[r2SCAN+rVV10] Im-3m Li(110) on I4/mcm W5Si3(110), fit 2: work of separation (WoS) = 2.35 J m-2, smallest cross-interface atomic separation = 2.46 angstrom, work function of Li minus that of W5Si3 = -1.64 eV
[r2SCAN+rVV10 with HSE06 band edges] BaCaTe4 (P4/nbm), Vac(Te) center, growth conditions giving the lowest defect formation energy: energy of defect formation with the Fermi level at the gap centre = 0.86 eV
[r2SCAN] glassy Sn0.73Ga0.27O1.865 (remark: a learned potential made the glass): static dielectric constant = 13.684
[HSE06] Nb2Cr (I4/mcm): heat of formation = 0.61 eV atom⁻¹
[r2SCAN] Li7Sn3 (P21/m): L* value = 72, a* value = 1, b* (CIELAB color) = -2, chroma in the CIE L*a*b* colour space = 2
[r2SCAN+rVV10] amorphous Al41Hf34Si25 oxide (remark: a learned potential made the glass; this method failed its lab check; its conductivities tend to be low): kAF (T = 300 K) = 0.792 W/m·K, thermal diffusivity κ/(ρc) at 300 K = 0.348 mm²/s
[r2SCAN] YSc2Ru3 (P4/mmm): average Bader volume of Y = 13.9 Å³, average Bader volume of Sc = 10.2 Å³, average Bader volume of Ru = 23.2 Å³
[HSE06] cubic gallium arsenide, nearest-neighbor Sn(Ga)–Vac(Ga) pair (remark: Sn_Ga–v_Ga can rearrange into a lower defect): μ_spin(q = 0) = 2 Bohr magnetons, μ_spin(q = -1) = 1 Bohr magnetons, μ_spin(q = -2) = 0 Bohr magnetons
[r2SCAN+rVV10] LiBaAs (P-6m2): phonon cutoff frequency = 383 cm⁻¹, highest longitudinal-optic mode frequency at the Brillouin zone centre = 383 cm⁻¹, first moment of the normalized phonon density of states = 179 cm⁻¹, Debye temp. (from avg. phonon frequency) = 344 K, largest gap in the phonon spectrum = 156 cm⁻¹, zero-point energy (ZPE) = 33.3 meV per atom
[RPBE] half-Heusler TiNiSn (F-43m): C33 = 206 GPa, C44 = 62.9 GPa, C66 = 62.9 GPa
[PET-MAD-S 1.6 (machine-learned potential)] Hf2RhAl3 (R-3m), Vac(Al)⁰ center, 24-atom simulation cell, with respect to the elemental phases: defect formation energy = 2.74 eV
[r2SCAN] InGaAs2 (R3m): calculated Eg (direct) = 0.149 eV [measured: Ga0.5In0.5As (alloy, F-43m): band gap 0.72 eV (polycrystal, 300 K, direct, n = 5e16 to 2.5e18 cm-3, photoconductivity)]
[mBEEF] NaRuO3 (R-3c) (remark: not the ground state): electronic DOS in a window of about ±0.4 eV centered on the Fermi energy = 0.418 states/eV per atom, spin polarization around the Fermi energy = 41.46 %, max. atomic spin moment ms = 1.434 Bohr magnetons
[r2SCAN] A-type yttrium oxide (P-3m1): bulk modulus B0 = 152 GPa [measured: Y2O3 (C-type cubic bixbyite, Ia-3): bulk modulus 147 GPa (powder, high-pressure XRD)]
[PBEsol] HfFeIrGa (F-43m), Pd(Ir) center, 1 in every 8 substituted: electronic DOS in a window of about ±0.4 eV centered on the Fermi energy = 0.406 states/eV per atom
[r2SCAN] Mn2TiSi (P4/mmm): reflectance (λ = 450 nm) = 50 %, reflectance (λ = 550 nm) = 52 %, reflectance (λ = 633 nm) = 53 %, reflectance (λ = 650 nm) = 53 %
[PBEsol] Sc3InN4 (Cmmm): calculated energy band gap = 0.70 eV
[HSE06] K2MnBr4 (P21/m): calculated energy band gap = 4.88 eV
[r2SCAN+rVV10] BaSnS2 (Pnma): effective mass of electrons = 0.66 m0
[r2SCAN] Sr6GaRu2O12 (C2/m), at T = 300 K: median phonon mean free path for heat conduction = 29 nm, median vg of heat-carrying phonons = 3.1 km/s, median relaxation time τ of the heat carriers = 9.0 ps
[r2SCAN] SrPt2In7 (I4/mmm): ε2 at 3 eV excluding the intraband (Drude) term = 9.5, ε2 at 5 eV excluding the intraband (Drude) term = 3.9
[r2SCAN] LiTmSiO4 (Pnma): elastic stiffness C11 = 156 GPa, elastic stiffness C12 = 70.7 GPa, elastic stiffness C13 = 43.9 GPa, elastic stiffness C22 = 206 GPa, elastic stiffness C23 = 64.8 GPa, elastic stiffness C33 = 179 GPa
[r2SCAN] DyZnTl (P63/mmc): reflectance (λ = 450 nm) = 49 %, reflectance (λ = 550 nm) = 46 %, reflectance (λ = 633 nm) = 54 %, reflectance (λ = 650 nm) = 55 %
[strained cells' stresses (r2SCAN+rVV10)] Ge8Se7S (P-1): longitudinal modulus CL as entered in AMSET = 56 GPa